At the r2SCAN+rVV10 level, monoclinic K2MnHf2Se6 (C2/m) shows a 3p-projected electron count per K site in the occupied bands of 6.0, a DOS-weighted average of E − E_VBM over occupied K 3p states of -13.97 eV, a 3d-projected electron count per Mn site in the occupied bands of 5.3, a DOS-weighted average of E − E_VBM over occupied Mn 3d states of -2.72 eV, a 5d-projected electron count per Hf site in the occupied bands of 2.6 and a 4p-projected electron count per Se site in the occupied bands of 4.8.
According to r2SCAN with HSE06 band edges, V on Ge(001) has a barrier height ΦBn of 0.57 eV and a barrier height ΦBp of 0.08 eV.
According to r2SCAN, tetragonal Mg2Be9Si2 (I4/mcm) has a heat of formation of 0.21 eV per atom.
According to r2SCAN with HSE06 band edges, the O_Sb defect in tetragonal Ti2FePtSb2 (I-42d) has an unpaired electron count at charge +1 of 2, an unpaired electron count at charge 0 of 1 and an unpaired electron count at charge -3 of 0.00.
According to r2SCAN with spin–orbit coupling, holes in the valence band of monoclinic Mg3In2F8 (C2/m) has a Seebeck coefficient (1e+18 cm⁻³ doping, 300 K) of 588 μV K⁻¹, a Seebeck coefficient (1e+19 cm⁻³ doping, 300 K) of 390 μV K⁻¹, a Seebeck coefficient (1e+20 cm⁻³ doping, 300 K) of 199 μV K⁻¹ and a Seebeck coefficient (1e+21 cm⁻³ doping, 300 K) of 52 μV K⁻¹.
According to r2SCAN, HfTiAuIn (P4mm) has a Fermi-level DOS including spin-orbit effects of 0.71 per eV per atom.
According to r2SCAN+rVV10, K6OBr2Cl2 (C2/m) has a minimum K–O interatomic distance of 2.57 Å, a minimum K–Cl interatomic distance of 3.05 Å and a minimum K–Br interatomic distance of 3.26 Å.
At the HSE06 level, rock salt CaTe (110) (terminated by CaTe over CaTe, from the bulk band edges) shows a surface ionisation energy of 5.00 eV.
According to r2SCAN, Sc4AlN3 (P63/mmc) has a real part ε1 of the complex permittivity for 633 nm light of 0.65 and an Im(ε) at 633 nm of 7.2.
At the Boltzmann equation in r2SCAN, with Ca's mass set to 130 level, orthorhombic Ca2GeO4 (Pnma) (temperature: 300, mass of: Ca, mass: 130.0) shows a wave-like tunneling fraction of the lattice thermal conductivity at room temperature from the Boltzmann transport equation in r2SCAN with the mass of one element altered of 5.00 %, a r2SCAN BTE 4ph share of heat-carrying phonon scattering at room temperature with mass substitution on one element of 4.0 %, a Λ50 at room temperature (phonon BTE, r2SCAN, mass of one element changed) of 73.3 nm, a κph,a (300 K, r2SCAN BTE, modified mass for one atomic species) of 3.85 W m⁻¹ K⁻¹, a b-axis lattice thermal conductivity at room temperature (BTE, r2SCAN) with the atomic mass of one element changed of 5.98 W m⁻¹ K⁻¹ and a lattice thermal conductivity along the c axis at room temperature (BTE, r2SCAN, one element's mass modified) of 6.34 W m⁻¹ K⁻¹.
At the r2SCAN level, trigonal KNaCu2Se2 (P-3m1) shows a harmonic mean of the directional hole effective masses of 0.201 m0.
According to r2SCAN with HSE06 band edges, Pt2Ge on AlGaN2(000-1) (remark: this method failed its lab check) has a barrier height ΦBn of 2.06 eV and a barrier height ΦBp of 2.13 eV.
At the r2SCAN level, orthorhombic Ti5Ir (Cmmm) shows a bulk modulus K of 137 GPa.
At the r2SCAN level, tetragonal FeCo2 (I4/mmm) shows a Vzz(Fe) of 1.41 ×10²¹ V/m², a η of the EFG at Fe of 0.00, a Vzz(Co) of -0.82 ×10²¹ V/m², a η of the EFG at Co of 0.00, a modulus of the cobalt nuclear quadrupole coupling e²Qq/h of 8.35 MHz and a highest Co NQR frequency of 1.79 MHz.
According to r2SCAN+D4, tetragonal Rb2Mg2PBi (P4mm) has a CBM effective mass of 0.15 m0.
According to r2SCAN+rVV10, Im-3m Nb(110) on F-43m AlSb(110) has a shortest distance across the interface of 2.68 Å and a dipole-induced potential shift at the interface of 0.288 eV.
At the r2SCAN+U level, monoclinic K2NaNpCl6 (P2_1/c) shows a heat of formation of -2.30 eV per atom.
According to r2SCAN, monoclinic PbTiO3 (011) (P2_1/m) (terminated by Pb over O, from the bulk band edges) has a surface electron affinity χ of 2.40 eV.
At the r2SCAN level, tetragonal Pd2ZnBi (P4/mmm) shows an unscreened plasma energy of the conduction electrons of 5.91 eV, a lowest principal unscreened plasma frequency of 5.02 eV, an energy of the lowest plasmon mode of 11.89 eV, a Q_LSP (−ε′/ε″) at 633 nm of 0.49, a solar-weighted absorptance of an optically thick sample of 35 % and a luminous transmittance of a 10 nm thick film of 23 %.
According to GLLB-SC, monoclinic Zn4Sn3SiP8 (C2) has a theoretical Eg (direct) of 2.127 eV.
At the r2SCAN level, rhombohedral Li2BeF4 (11-20) (R-3) (terminated by a half layer of F over 2 F and Li2Be) shows a shift of the outer F atoms toward the vacuum, relative to the slab midplane of -0.56 Å.
In the lab, NpP (Fm-3m) shows an ordered moment of 2.2 μB (for Np). At the r2SCAN level, rock salt NpP shows a μ_Np of 3.52 μ_B and a μ_P of -0.12 μ_B.
According to r2SCAN, Nb2MoO8 (P1) has an elastic constant C24 of -2.6 GPa, an elastic constant C25 of 0.1 GPa, an elastic constant C26 of -0.4 GPa, an elastic constant C34 of 1.3 GPa, an elastic constant C35 of -0.1 GPa and an elastic constant C36 of -4.0 GPa.
According to r2SCAN, Ba4Y2Cu6O13 (Pmmm) has a vib. free energy (50 K) of 49 meV per atom, a vib. free energy (100 K) of 47 meV per atom, a vib. free energy (200 K) of 34 meV per atom, a vib. free energy (298 K) of 12 meV per atom, a vib. free energy (600 K) of -95 meV per atom and a vib. free energy (1000 K) of -295 meV per atom.